{"formula": "Ba2 O5 W1", "sg": "Pnma", "measured": "band gap 3.9 eV (powder, UV-vis diffuse reflectance)", "xc": "HSE06", "theoretical least direct gap [eV]": 4.32, "theoretical band gap with spin-orbit coupling [eV]": 4.25}